Simulation summary

Q: What does DFT-r2SCAN give for orthorhombic CuGaNiPt (Pmmm)?
A: The bulk elastic modulus is 200 GPa.

Q: What does DFT-r2SCAN give for orthorhombic AlMnV2 (Immm)?
A: The electric field gradient V_zz at V is -1.46 ×10²¹ V/m², the EFG asymmetry parameter η at the V site is 0.93, the V NQCC (absolute value) is 1.84 MHz, the highest V NQR frequency is 0.358 MHz, the electric field gradient V_zz at Mn is -3.74 ×10²¹ V/m² and the EFG asymmetry parameter η at the Mn site is 0.31.

Q: What does r2SCAN+rVV10 give for monoclinic BiClSb (C2/m)?
A: The volume per atom is 29.9 Å3/atom.

Task: estimate the r2SCAN+U result for ZnFeF4 (Cmmm).
Answer: bulk elastic modulus 116 GPa

Task: estimate the r2SCAN+U+rVV10 result for LiNi3Cl8 (C2/m).
Answer: magnetic moment per atom 0.42 μB/atom

Q: What does DFT-r2SCAN give for cubic RuSeTe (P2_13)?
A: The ω_max is 278 cm⁻¹, the ω_LO,max at Γ is 278 cm⁻¹, the phonon band centre is 183 cm⁻¹, the Θ_D from the first moment of the phonon DOS is 351 K, the largest phonon band gap is 0 cm⁻¹ and the E_ZPE is 34.0 meV atom⁻¹.

Q: What does r2SCAN with HSE06 band edges give for a Cu-on-Ca antisite in tetragonal CaCuN (P4_2/mmc) (at the defect's most favorable μ limit)?
A: The defect formation energy at mid-gap is 3.08 eV.

Task: estimate the r2SCAN+U result for triclinic Fe2O14P4Sr (P-1) (T = 300 K).
Answer: frequency below which phonons contribute 50% of κ_L 78 cm⁻¹ and frequency below which phonons contribute 90% of κ_L 253 cm⁻¹

Task: estimate the PBEsol+SOC result for tetragonal LaSbTe (P4/nmm).
Answer: plasma frequency ω_p 4.3 eV, RMS Fermi speed 0.88 ×10⁶ m/s, density of states at the Fermi level for both spins 0.27 per eV per atom, electron–phonon coupling constant λ 0.38, λ_tr 0.60 and energy below which phonons contribute 50% of the transport coupling constant λ_tr 11 meV

Q: What does DFT-r2SCAN give for BaPuO3 (Pnma)?
A: The formation energy from the elements is -3.34 eV/atom.
When BaPuO3 (Pnma) is measured, the formation enthalpy is -1661 kJ/mol (a second-law value, by Knudsen-cell mass spectrometry).

Q: What does DFT-PBEsol give for tetragonal Al5HfMn2 (I4/mmm)?
A: The ρ_a(300 K) is 20 μΩ·cm and the c-axis resistivity at room temperature is 36 μΩ·cm.

Task: estimate the DFT-r2SCAN result for MnP-type PRu.
Answer: average Ru vibrational frequency ω_av 172 cm⁻¹ and average P vibrational frequency ω_av 326 cm⁻¹